crystal  symmetry  functional  mean atomic volume [Å³/atom]  experiment
Nb2Pd8In  C2/m  DFT (r2SCAN)  15.8  -
Ruddlesden-Popper Ba3Zr2S7  P42/mnm, No. 136  r2SCAN+D3  26.6  volume = 26.32 Å³/atom (153 K, diffraction)
Sr3MnV2O8  Pmc21  DFT (r2SCAN)  12.5  -
Cs2RbAsF6  Fm-3m  DFT (PBEsol)  20.7  -
β-Li3N  P63/mmc, No. 194  hybrid DFT (HSE06)  8.3  Li3N (P6/mmm): volume = 11.36 Å³/atom (diffraction)
HgTlAt  P4/nmm, No. 129  r2SCAN+rVV10  35.8  -
BaCa2Mg2Ga2  R-3m, No. 166  DFT (r2SCAN)  30.0  -
CaGa2S4  Cccm, No. 66  DFT (r2SCAN)  22.2  CaGa2S4 (P21/c): volume = 22.55 Å³/atom (270 K, diffraction)